Li5AsO (space group C2/c)
functional: HSE06
computed minimum direct band gap: 2.12 eV
computed band gap with SOC: 2.08 eV

ordered Cd0.2Zn0.8Se (space group I-4m2)
functional: HSE06
computed minimum direct band gap: 2.11 eV
computed band gap with SOC: 1.98 eV
computed spin-orbit-corrected direct band-gap energy: 1.98 eV
expt.: Cd0.2Zn0.8Se (alloy, zincblende, F-43m): band gap 2.37 eV (film, 300 K, spectroscopic ellipsometry)

Sr2AgSbO6 (space group P21/c)
functional: HSE06
computed minimum direct band gap: 2.65 eV
computed band gap with SOC: 2.51 eV
computed spin-orbit-corrected direct band-gap energy: 2.65 eV

(NO)(PF6) (space group R3)
functional: HSE06
computed minimum direct band gap: 4.27 eV

Na2TeO4 (space group Pbcn)
functional: HSE06
computed minimum direct band gap: 3.89 eV

RbFeNbSe3 (space group P21/m)
functional: HSE06
computed minimum direct band gap: 0.74 eV

Tl2Cr2US6 (space group C2/m)
functional: HSE06
computed minimum direct band gap: 1.54 eV

Na(N2H4)2(BH4) (space group Cc)
functional: r2SCAN
computed minimum direct band gap: 5.71 eV